{"formula": "Bi3Ca9N2", "sg": "P-3m1, No. 164", "xc": "r2SCAN+rVV10", "permittivity at 633 nm (ε1)": 2.9, "permittivity at 633 nm (ε2)": 4.3}
{"formula": "InNi2Hf2Sb", "sg": "Pm, No. 6", "xc": "r2SCAN meta-GGA", "energy above hull [meV/atom]": 20, "cohesive energy [eV/atom]": 5.12, "density [g/cm³]": 10.52, "formation energy with spin-orbit coupling [eV/atom]": -0.621}
{"formula": "iron orthosilicate", "sg": "R-3, No. 148", "xc": "r2SCAN+U", "bulk modulus [GPa]": 200, "experiment": "Fe2SiO4 (Fd-3m): bulk modulus 207 GPa (single crystal, single-crystal X-ray compression)"}
{"formula": "silver tantalate", "sg": "R-3c, No. 167", "xc": "HSE06 hybrid DFT", "energy of formation [eV/atom]": -2.09}
{"formula": "ScK3Sb2O6", "sg": "P-3m1, No. 164", "xc": "r2SCAN meta-GGA", "nearest neighbours (Sb–O) [Å]": 1.93, "nearest neighbours (Sc–O) [Å]": 2.12, "nearest neighbours (K–O) [Å]": 2.81}
{"formula": "Ta3Ba7O15", "sg": "P1, No. 1", "xc": "r2SCAN meta-GGA", "nearest neighbours (Ta–O) [Å]": 1.86, "nearest neighbours (Ba–O) [Å]": 2.55}
{"formula": "InIr3B", "sg": "Pm-3m, No. 221", "xc": "r2SCAN meta-GGA", "absorption of a small sphere in water (400 to 700 nm) [μm²/μm³]": 12, "absorption of a small sphere in water (700 to 1350 nm) [μm²/μm³]": 3.4}
{"formula": "MgSrBaP2", "sg": "Cmc21, No. 36", "case": "holes", "xc": "r2SCAN+SOC", "highest power factor over relaxation time (with a coefficient of at least 100 microvolt per K, 300 K) [×10¹⁰ W/(m K² s)]": 4.6}
{"formula": "In2Ni2La", "sg": "C2/m, No. 12", "xc": "r2SCAN meta-GGA", "quadrupole coupling size (Ni) [MHz]": 28.5, "highest NQR line (Ni) [MHz]": 14.8, "field gradient Vzz (In) [×10²¹ V/m²]": -11.6, "field gradient's asymmetry (In)": 0.46, "quadrupole coupling size (In) [MHz]": 217, "highest NQR line (In) [MHz]": 35.6}
{"formula": "defect chalcopyrite ZnGa2Te4", "sg": "I-4", "case": "at 300 K", "xc": "r2SCAN+rVV10", "cubic forces at classical thermal displacements percent of harmonic": 19, "four phonon percent of heat carrying phonons scattering": 8, "tunnelling percent of conductivity": 1}
{"formula": "TlBiF6", "sg": "R-3, No. 148", "xc": "r2SCAN meta-GGA", "remark": "doubtful: it relaxed to a cell whose proportions differ from the given one's by over 8%", "calculated smallest direct gap [eV]": 3.507}
{"formula": "Fm-3m Ag(100) on R-3m NaYS2(10-14)", "xc": "r2SCAN+rVV10", "shortest distance across [Å]": 2.74, "interface dipole [eV]": 1.02}
{"formula": "MnSrF6", "sg": "R-3m, No. 166", "xc": "r2SCAN+U", "bulk modulus [GPa]": 68}
{"formula": "MgCo2Sn4", "sg": "R-3m", "xc": "r2SCAN meta-GGA", "interband ε2 (3 eV)": 15, "interband ε2 (5 eV)": 8.8}
{"formula": "Al2GeO4", "sg": "Ama2", "xc": "r2SCAN shifted to the HSE06 gap", "refractive index at long wavelengths": 1.75, "electronic permittivity": 3.06, "refractive index at 589 nm": 1.78, "birefringence at long wavelengths": 0.091, "birefringence at 589 nm": 0.103, "Abbe number": 33}
{"formula": "ZnPb4SeTe4", "sg": "Cm, No. 8", "xc": "HSE06 hybrid DFT", "calculated band gap [eV]": 0.43}